Computed values

crystal, space group, case, method, remark, result, experiment
Sr₃Bi₂Se₆, R3̄m, -, r2SCAN+rVV10, -, root-mean-square displacement of Sr along one axis at 0 K 0.042 Å; root-mean-square displacement of Bi along one axis at 0 K 0.038 Å; root-mean-square displacement of Se along one axis at 0 K 0.045 Å, -
Ba2V2O7, P-1, "neutral O vacancy, site 2i at 0.09 0.44 0.7, O-rich", DFT-r2SCAN, -, change in total magnetic moment 0.0 μB, -
CdSbP, C2, Se_{P}, r2SCAN+rVV10 with HSE06 band edges, -, trap level E_t − E_v (+1/0) 0.70 eV; trap depth E_c − E_t (+1/0) 0.01 eV, -
Ba₈PN₃I₄, R3̄m, -, r2SCAN+rVV10, -, main component V_zz of the EFG tensor at P 1.93 ×10²¹ V/m²; η of the EFG at P 0.00; main component V_zz of the EFG tensor at N 0.79 ×10²¹ V/m²; η of the EFG at N 0.64; N quadrupolar coupling constant C_Q (absolute value) 0.388 MHz; highest ν_NQR(N) 0.354 MHz, -
Y2RuIr3Si4, P-4m2, -, DFT-r2SCAN, -, d_NN(Ir–Si) 2.38 Å; d_NN(Ru–Si) 2.40 Å; d_NN(Y–Ir) 3.16 Å, -
Ca3Au2Pb3, P-62m, -, DFT-r2SCAN, -, spectral width of the indefinite-permittivity range 0.00 eV; interband ε_2 averaged over 800–2500 nm 35, -
orthorhombic TiSi(110)/monoclinic Ga₄GeO₈(001) stack, -, -, r2SCAN+rVV10 with HSE06 band edges, this method failed a lab check: a barrier's change between two metals on one substrate, φ_Bn 0.71 eV; φ_Bp 3.54 eV, -
Ca₃Mg₂Al, Cmmm, -, DFT-r2SCAN, -, optical reflectivity R at 450 nm 58 %; optical reflectivity R at 550 nm 59 %; optical reflectivity R at 633 nm 58 %; optical reflectivity R at 650 nm 58 %, -
KTlHg2Te4, I-42m, (103) surface, r2SCAN+rVV10, perhaps lowered by a distortion, surface energy per unit area 0.2 J m⁻², -
Ca₂MnSe₃, Cmcm, -, r2SCAN+rVV10, elastically unstable, elastic constant C44 -2.2 GPa; elastic constant C55 28.0 GPa; elastic constant C66 29.5 GPa, -
α-hafnium oxide phosphate, -, holes, r2SCAN + spin-orbit coupling, -, Seebeck coefficient at 300 K and a carrier concentration of 1e+18 cm⁻³ 712 uV/K; Seebeck coefficient at 300 K and a carrier concentration of 1e+19 cm⁻³ 513 uV/K; Seebeck coefficient at 300 K and a carrier concentration of 1e+20 cm⁻³ 316 uV/K; Seebeck coefficient at 300 K and a carrier concentration of 1e+21 cm⁻³ 129 uV/K, -
Cs2PbPdCl6, Fm-3m, -, r2SCAN+rVV10, -, average Bader charge of Cs 0.88 e; average Bader charge of Pb 1.32 e; average Bader charge of Pd 0.85 e; average Bader charge of Cl -0.66 e, -
La₂CuTiO₆, P2₁/c, -, DFT-r2SCAN, elastically unstable, elastic constant C44 90.3 GPa; elastic constant C55 85.1 GPa; elastic constant C66 -59.2 GPa; elastic constant C15 -11.2 GPa; elastic constant C25 9.3 GPa; elastic constant C35 -9.1 GPa, -
ZrFeCo₂, R3̄m, -, DFT-r2SCAN, -, Zr 4d orbital occupancy per atom 3.2; centre of gravity of the occupied Zr 4d states with respect to the Fermi energy -2.57 eV; Fe 3d orbital occupancy per atom 6.7; centre of gravity of the occupied Fe 3d states with respect to the Fermi energy -3.05 eV; Co 3d orbital occupancy per atom 7.8; centre of gravity of the occupied Co 3d states with respect to the Fermi energy -2.54 eV, -
Y₃Ni₂PtIn₃, P6̄2m, -, DFT-r2SCAN, -, interband ε_2 averaged over 800–2500 nm 26, -
Im-3m Nb(100) on P43212 ZnP2(001), -, -, r2SCAN+rVV10 with HSE06 band edges, this method failed a lab check: a barrier's change between two metals on one substrate, φ_Bn 0.902 eV; φ_Bp 1.22 eV, -
HoNiGe, Pnma, -, DFT-r2SCAN, -, "unscreened plasma frequency 3.62 eV; rms Fermi velocity ⟨v_F²⟩^(1/2) 4.04 ×10⁵ m/s; product of electrical resistivity ρ and carrier mean free path λ 16.0 ×10⁻¹⁶ Ω m²; ħω_p,min 3.20 eV; maximum plasma frequency 4.32 eV; best-axis ρλ 10.9 ×10⁻¹⁶ Ω m²", -
indium oxide, C2/m, -, DFT-r2SCAN, -, ΔH_f -1.8 eV atom⁻¹, "In2O3 (Ia-3): formation enthalpy -925.8 kJ/mol (298 K, Kubaschewski thermochemical tables)"
zinc metasilicate, Pbca, -, DFT-r2SCAN, -, electron effective mass along [100] 0.41 mₑ; electron effective mass along b 0.43 mₑ; electron mass parallel to the c-axis 0.45 mₑ, -
CrSnO₄, Cmmm, -, optB88-vdW+U, -, net spin moment 0.3 Bohr magnetons per atom, -
tantalum tetratelluride, P4/ncc, -, r2SCAN+rVV10, -, root-mean-square displacement of Ta along one axis at 0 K 0.031 Å; root-mean-square displacement of Te along one axis at 0 K 0.038 Å, -
Fe₃Ge₂O₈, P2₁/c, -, r2SCAN+U, -, elastic constant C44 89.9 GPa; elastic constant C55 67.7 GPa; elastic constant C66 64.9 GPa; elastic constant C15 1.2 GPa; elastic constant C25 -0.9 GPa; elastic constant C35 -1.9 GPa, -
Ca₃CuAg(110) surface, Pmc2₁, -, r2SCAN+rVV10, -, surface energy per unit area 0.8 J m⁻², -
B2 PdCu, Pm-3m, "Rh substituting for Pd, 1 in 16", DFT-PBEsol, "doubtful: the average over energy may be far from the value at the Fermi level itself, and can even change the other way", density of states within about 0.4 eV of the Fermi energy 1.128 states/eV per atom, -